{"compound": "TaNaS3", "space_group": "Pnma, #62", "method": "DFT-r2SCAN", "energy of formation [eV/atom]": -1.14}
{"compound": "TiSiO4 (titanium orthosilicate)", "space_group": "F-43m, #216", "method": "DFT-r2SCAN", "energy of formation [eV/atom]": -3.13}
{"compound": "OsCoW4", "space_group": "I422, #97", "method": "DFT-r2SCAN", "energy of formation [eV/atom]": 0.21}
{"compound": "MgTiO5PF", "space_group": "Pna21, #33", "system": "NSP calculation", "method": "DFT-r2SCAN", "energy of formation [eV/atom]": -3.00}
{"compound": "TaWCSi", "space_group": "Pmm2, #25", "method": "DFT-r2SCAN", "energy of formation [eV/atom]": -0.04}
{"compound": "CaO2H2", "space_group": "P21/c", "method": "DFT-PBE", "energy of formation [eV/atom]": -1.85, "experiment": "CaO2H2 (P-3m1): formation enthalpy = -986.1 kJ/mol (298.15 K, assessed experimental reference value)"}
{"compound": "AlGaP2", "space_group": "P3m1, #156", "method": "DFT-PBEsol", "energy of formation [eV/atom]": -0.48}
{"compound": "GaIn2P2Sb", "space_group": "P3m1, #156", "method": "DFT-PBE", "remark": "doubtful: it includes the strain energy of another functional's geometry", "energy of formation [eV/atom]": -0.13}
{"compound": "BiInYb", "space_group": "P4/nmm, #129", "method": "DFT-r2SCAN", "energy of formation [eV/atom]": -0.55}
{"compound": "Fe4HfSc", "space_group": "F-43m, #216", "method": "PET-OMat-S (machine-learned potential)", "energy of formation [eV/atom]": -0.30}
{"compound": "TaMoCN", "space_group": "P4/mmm, #123", "method": "PET-OMAD-S (machine-learned potential)", "energy of formation [eV/atom]": -0.49}
{"compound": "Ba2BiF", "space_group": "C2/c", "method": "DFT-r2SCAN", "energy of formation [eV/atom]": -2.24}
{"compound": "Fe2RbCsO4", "space_group": "P21, #4", "method": "r2SCAN+U", "energy of formation [eV/atom]": -1.78}
{"compound": "ZnRb2S2", "space_group": "Ibam, #72", "method": "DFT-r2SCAN", "energy of formation [eV/atom]": -1.25}
{"compound": "TaPaRb2Se6", "space_group": "P21/c, #14", "method": "r2SCAN+rVV10", "energy of formation [eV/atom]": -1.34}
{"compound": "ZnNi(CN)4 (zinc tetracyanonickelate)", "space_group": "I-4m2, #119", "method": "DFT-PBE", "energy of formation [eV/atom]": 0.22}
{"compound": "Co2LuP2", "space_group": "I4/mmm, #139", "method": "DFT-r2SCAN", "energy of formation [eV/atom]": -1.00}
{"compound": "CoTaB2", "space_group": "Pnma, #62", "method": "DFT-r2SCAN", "energy of formation [eV/atom]": -0.63}
{"compound": "Ag2Ca3NaP3", "space_group": "Amm2, #38", "method": "DFT-r2SCAN", "energy of formation [eV/atom]": -0.91}
{"compound": "Sr2CaWO6", "space_group": "Fm-3m", "method": "DFT-r2SCAN", "energy of formation [eV/atom]": -2.99}
{"compound": "AlBeMgCl7", "space_group": "R3, #146", "method": "r2SCAN+rVV10", "energy of formation [eV/atom]": -1.85}
{"compound": "Mn2CuNaO6", "space_group": "R3, #146", "method": "r2SCAN+U", "energy of formation [eV/atom]": -1.63}
{"compound": "Mo4TaSc", "space_group": "F-43m, #216", "method": "WC", "energy of formation [eV/atom]": -0.03}
{"compound": "δ-Ni2Al3", "method": "DFT-PBE", "energy of formation [eV/atom]": -0.60, "experiment": "formation enthalpy = -67.5 kcal/mol (298 K)"}
{"compound": "U2BC", "space_group": "C2/m", "method": "DFT-r2SCAN", "energy of formation [eV/atom]": -0.34}
{"compound": "SrFrSb", "space_group": "Pnma, #62", "method": "r2SCAN+rVV10", "energy of formation [eV/atom]": -0.96}
{"compound": "RbCuCl3 (rubidium copper trichloride)", "space_group": "P4/mbm, #127", "method": "DFT-r2SCAN", "energy of formation [eV/atom]": -1.38}
{"compound": "AlPtV", "space_group": "F-43m, #216", "method": "DFT-PBE", "energy of formation [eV/atom]": -0.55}
{"compound": "Ga2Au", "space_group": "Fm-3m, #225", "method": "DFT-r2SCAN", "energy of formation [eV/atom]": -0.23}
{"compound": "NiCoLaP2", "space_group": "I-4m2, #119", "method": "DFT-r2SCAN", "energy of formation [eV/atom]": -1.04}
{"compound": "MnVBO4", "space_group": "Pnma", "method": "DFT-r2SCAN", "energy of formation [eV/atom]": -2.43}
{"compound": "ZnBe3Po4", "space_group": "R3m, #160", "method": "DFT-r2SCAN", "energy of formation [eV/atom]": -0.16}